TiVC2 (P4/mmm, No. 123)
functional: DFT-PBEsol
lattice constant a: 2.978 Å
lattice constant c: 4.187 Å
density: 5.494 g/cm³
mean distance to the nearest neighbour: 2.093 Å

zirconium nitride chloride (ZrNCl) (R-3m, No. 166), Br_Cl defect, on 1 of 8 sublattice sites
functional: PBE+D3(BJ)
lattice constant a: 3.605 Å
lattice constant c: 27.83 Å
mean distance from the doped site to its 6 nearest neighbours: 3.035 Å
change in volume per atom: 1.317 %

B2 ruthenium aluminide (Pm-3m, No. 221)
functional: DFT-PBEsol
lattice constant a: 2.976 Å
density: 8.065 g/cm³
mean distance to the nearest neighbour: 2.578 Å
shortest distance from Al to its first shell of neighbours: 2.578 Å
longest distance from Al to its first shell of neighbours: 2.578 Å
experiment: a = 2.992 Å (diffraction), density = 7.87 g/cm³ (CsCl type (B2), theoretical density)

SnSi5 (I-4m2, No. 119), (001) biaxial strain, ε = +1.5%
functional: DFT-r2SCAN
lattice constant a: 4.030 Å
lattice constant c: 16.75 Å
density: 3.164 g/cm³
mean distance to the nearest neighbour: 2.424 Å
shortest distance from Si to its first shell of neighbours: 2.395 Å
longest distance from Si to its first shell of neighbours: 2.561 Å

Hf2WTiC4 (C2/m)
functional: DFT-PBE
lattice constant a: 10.55 Å
lattice constant b: 3.176 Å
lattice constant c: 5.499 Å
density: 11.65 g/cm³
mean distance to the nearest neighbour: 2.218 Å
β of the conventional cell: 100.2 °

Au (Fm-3m), at 6 GPa
functional: DFT-PBEsol
lattice constant a: 4.040 Å
density: 19.84 g/cm³
mean distance to the nearest neighbour: 2.857 Å
shortest distance from Au to its first shell of neighbours: 2.857 Å
longest distance from Au to its first shell of neighbours: 2.857 Å
change in volume: -3.061 %
experiment: Au (Fm-3m) at ambient pressure: density = 19.3 g/cm³ (pure); Au (fcc, Fm-3m) at ambient pressure: a = 4.08 Å

T2-MgAl2C2 (P-3m1, No. 164), (11-20) biaxial strain, ε = -1.6%
functional: DFT-PBEsol
lattice constant a: 3.340 Å
lattice constant c: 5.680 Å
density: 3.060 g/cm³
mean distance to the nearest neighbour: 2.078 Å
shortest distance from C to its first shell of neighbours: 1.989 Å
longest distance from C to its first shell of neighbours: 2.176 Å
experiment: unstrained MgAl2C2 (P-3m1): a = 3.368 Å

cadmium thiogallate (CdGa2S4), external pressure of 3 GPa
functional: DFT-PBEsol
lattice constant a: 5.389 Å
lattice constant c: 10.02 Å
density: 4.339 g/cm³
mean distance to the nearest neighbour: 2.296 Å
shortest distance from Ga to its first shell of neighbours: 2.263 Å
longest distance from Ga to its first shell of neighbours: 2.271 Å
experiment: CdGa2S4 (I-4) at ambient pressure: a = 5.553, c = 10.172 Å; CdGa2S4 (defect chalcopyrite, I-4) at ambient pressure: density = 4.03 g/cm³

TaWN2 (Pmm2, No. 25)
functional: DFT-r2SCAN
lattice constant a: 2.881 Å
lattice constant b: 8.700 Å
lattice constant c: 5.010 Å

LaAuGe (P63mc, No. 186)
functional: DFT-r2SCAN
lattice constant a: 4.490 Å
lattice constant c: 8.216 Å
density: 9.457 g/cm³
mean distance to the nearest neighbour: 2.804 Å
experiment: a = 4.462, c = 8.161 Å (diffraction)

AlB2 (P6/mmm)
functional: DFT-PBEsol
lattice constant a: 3.001 Å
lattice constant c: 3.263 Å
density: 3.172 g/cm³
mean distance to the nearest neighbour: 1.948 Å
mean distance from Al to its 12 nearest neighbours: 2.380 Å
experiment: a = 3.006 Å (hexagonal), density = 3.19 g/cm³ (hexagonal, X-ray)

CaMnSO2 (P4/mmm, No. 123)
functional: DFT (LDA)
lattice constant a: 3.704 Å
lattice constant c: 4.634 Å
density: 4.156 g/cm³
mean distance to the nearest neighbour: 2.098 Å
shortest distance from Mn to its first shell of neighbours: 1.852 Å
longest distance from Mn to its first shell of neighbours: 1.852 Å

fcc iridium, external pressure of 8 GPa
functional: DFT-PBEsol
lattice constant a: 3.809 Å
density: 23.09 g/cm³
mean distance to the nearest neighbour: 2.694 Å
shortest distance from Ir to its first shell of neighbours: 2.694 Å
longest distance from Ir to its first shell of neighbours: 2.694 Å
change in volume: -1.939 %
experiment: Ir (fcc, Fm-3m) at ambient pressure: a = 3.823 Å, density = 22.56 g/cm³

BaSi (Cmcm)
functional: DFT-PBEsol
lattice constant a: 4.955 Å
lattice constant b: 11.91 Å
lattice constant c: 4.083 Å
density: 4.558 g/cm³
mean distance to the nearest neighbour: 2.912 Å
experiment: a = 5.028, b = 11.929, c = 4.131 Å (diffraction, on the paper's own axes), density = 4.433 g/cm³ (X-ray)

BeGeAs2 (R3m, No. 160)
functional: DFT-PBEsol
lattice constant a: 3.828 Å
lattice constant c: 18.66 Å
density: 4.872 g/cm³
mean distance to the nearest neighbour: 2.298 Å
shortest distance between two atoms: 2.249 Å

Pt3Zn3Al2 (Pm, No. 6)
functional: DFT-r2SCAN
lattice constant a: 5.327 Å
lattice constant b: 4.085 Å
lattice constant c: 5.330 Å

AlCu (R-3m, No. 166)
functional: DFT-PBEsol
lattice constant a: 2.748 Å
lattice constant c: 12.20 Å
density: 5.654 g/cm³
mean distance to the nearest neighbour: 2.579 Å
experiment: AlCu (η, C2/m): density = 5.31 g/cm³

CoPd (R-3m, No. 166), uniaxial strain ε = -1.5% along [0001]
functional: DFT-PBEsol
lattice constant a: 2.652 Å
lattice constant c: 12.52 Å
density: 10.80 g/cm³
mean distance to the nearest neighbour: 2.588 Å
shortest distance from Pd to its first shell of neighbours: 2.588 Å
longest distance from Pd to its first shell of neighbours: 2.652 Å

SnSiGe2 (R3m)
functional: DFT-PBE
lattice constant a: 4.177 Å
lattice constant c: 20.50 Å
density: 4.697 g/cm³
mean distance to the nearest neighbour: 2.491 Å
mean distance from Ge to its 4 nearest neighbours: 2.562 Å

brucite MgH2O2 (P-3m1, No. 164), (0001) biaxial strain, ε = +1%
functional: PBE+D3(BJ)
lattice constant a: 3.184 Å
lattice constant c: 4.568 Å
density: 2.414 g/cm³
mean distance to the nearest neighbour: 1.194 Å
shortest distance from H to its first shell of neighbours: 0.965 Å
longest distance from H to its first shell of neighbours: 0.965 Å
experiment: unstrained MgH2O2 (brucite, P-3m1): a = 3.147, c = 4.769 Å, density = 2.368 g/cm³ (X-ray density)

Cr2WMoN4 (P3m1), -3.6% biaxial strain in the (0001) plane
functional: DFT-PBEsol
remark: doubtful
lattice constant a: 2.673 Å
lattice constant c: 21.98 Å
density: 10.74 g/cm³
mean distance to the nearest neighbour: 2.039 Å
shortest distance from Mo to its first shell of neighbours: 2.136 Å
longest distance from Mo to its first shell of neighbours: 2.186 Å

NaCl-type hafnium carbide
functional: DFT-PBEsol
lattice constant a: 4.607 Å
density: 12.94 g/cm³
mean distance to the nearest neighbour: 2.303 Å
mean distance from Hf to its 6 nearest neighbours: 2.303 Å
experiment: a = 4.64 Å (powder, X-ray diffraction), density = 12.7 g/cm³ (cubic)

Hf2SnSiO8 (I-4m2, No. 119), Ga_Si defect, on 1 of 4 sublattice sites
functional: DFT-PBE
lattice constant a: 6.760 Å
lattice constant c: 6.529 Å
mean distance from the doped site to its 4 nearest neighbours: 1.847 Å
change in volume per atom: 1.383 %

ZnAl2O4 spinel (Fd-3m), Ga substituting for Zn, 12.5% Ga
functional: DFT-r2SCAN
lattice constant a: 8.103 Å
mean distance from the doped site to its 4 nearest neighbours: 1.953 Å
change in volume per atom: 0.836 %